First-principles data

ruthenium, slab cut parallel to the (001) plane, thickness ≈ 10 Å, Mo substituted for the outermost Ru by DFT-PBE -> mean density of states in a window of roughly ±0.2 eV centred on EF 1.212 states/eV per atom
HfZr2TiN2 in Amm2, (010) surface, 15.4 Å film by vdW-DF-C09 -> mean density of states in a window of roughly ±0.2 eV centred on EF 0.739 states/eV per atom
β-FeB in Pnma by DFT-PBEsol -> mean density of states in a window of roughly ±0.2 eV centred on EF 0.784 states/eV per atom, near-EF spin polarization -75.39 %, largest on-site spin moment 1.183 μB [measured: ordered moment = 1.1 μB (for Fe, 4 K, magnetisation)]
Ga₃N₂As in P3m1, trigonal by r2SCAN+rVV10 -> mean density of states in a window of roughly ±0.2 eV centred on EF 0.114 states/eV per atom, orientationally averaged unscreened plasma frequency 2.684 eV, intraband plasma energy for polarisation parallel to the basal plane 3.020 eV, Drude plasma energy ħω_p along the c axis 1.838 eV, directionally averaged resistivity–mean free path product 48.86 10⁻¹⁶ Ω m², basal-plane ρλ 39.61 10⁻¹⁶ Ω m²
W-Ta-Al compound WTaAl₂ in P4/mmm, tetragonal by DFT-r2SCAN -> mean density of states in a window of roughly ±0.2 eV centred on EF 0.544 states/eV per atom, average vF 5.349 10⁵ m/s, orientationally averaged unscreened plasma frequency 6.443 eV, intraband plasma energy for polarisation parallel to the basal plane 6.532 eV, Drude plasma energy ħω_p along the c axis 6.262 eV, directionally averaged resistivity–mean free path product 8.575 10⁻¹⁶ Ω m²
Ba-Li compound BaLi₅ in P6/mmm, hexagonal by DFT-PBE -> mean density of states in a window of roughly ±0.2 eV centred on EF 0.834 states/eV per atom, G_VRH 5.20 GPa, E_VRH 13.58 GPa, C11 19.13 GPa, C12 7.78 GPa, C13 8.44 GPa
bcc sodium by DFT-r2SCAN -> mean density of states in a window of roughly ±0.2 eV centred on EF 0.444 states/eV per atom, average vF 11.15 10⁵ m/s
W3Re in P2/m, +2% biaxial strain in the (001) plane by DFT-PBEsol -> mean density of states in a window of roughly ±0.2 eV centred on EF 0.730 states/eV per atom, average vF 5.927 10⁵ m/s, E(ε) − E(0) 20.43 meV/atom, average in-plane stress (σxx + σyy)/2 (tensile > 0) 10.66 GPa
CuAlH4 in Cmmm, (100) surface, 8.8 Å film by WC -> mean density of states in a window of roughly ±0.2 eV centred on EF 0.098 states/eV per atom
V-Co compound V₃Co in Pm3̄n, cubic, at the lattice parameters of V₃Ir by BLYP -> mean density of states in a window of roughly ±0.2 eV centred on EF 1.020 states/eV per atom, largest on-site spin moment 0.000 μB
B2 rhodium aluminide by DFT-PBE -> mean density of states in a window of roughly ±0.2 eV centred on EF 0.290 states/eV per atom, average vF 5.496 10⁵ m/s
bcc molybdenum by DFT-PBE -> mean density of states in a window of roughly ±0.2 eV centred on EF 0.632 states/eV per atom, average vF 7.822 10⁵ m/s, G_VRH 120.5 GPa, E_VRH 313.0 GPa, C11 464.1 GPa, C12 157.4 GPa [measured: shear modulus = 117 GPa (297 K), Young's modulus = 343 GPa (bcc), C11 = 450 GPa (bcc), C12 = 176 GPa (bcc)]
Ta-Ru-Ti compound Ta₃Ru₂Ti in P4/mmm, tetragonal by DFT-r2SCAN -> mean density of states in a window of roughly ±0.2 eV centred on EF 0.608 states/eV per atom, G_VRH 77.37 GPa, E_VRH 208.2 GPa, C11 309.6 GPa, C12 216.8 GPa, C13 175.6 GPa
SnGeSi in Imm2, orthorhombic, biaxially strained by -0.8% in the (100) plane by DFT-PBE -> mean density of states in a window of roughly ±0.2 eV centred on EF 0.069 states/eV per atom, E(ε) − E(0) 1.254 meV/atom, average in-plane stress (σxx + σyy)/2 (tensile > 0) -0.975 GPa
FeCo2Ni2 in C2/m, (100) surface, 3.5 Å film by DFT-PBEsol -> mean density of states in a window of roughly ±0.2 eV centred on EF 1.361 states/eV per atom, near-EF spin polarization -73.72 %, largest on-site spin moment 2.730 μB
HfTa₂C₃ (hafnium tantalum carbide) in Immm, orthorhombic, (001) surface, 14.4 Å thick film by DFT-PBE -> mean density of states in a window of roughly ±0.2 eV centred on EF 0.293 states/eV per atom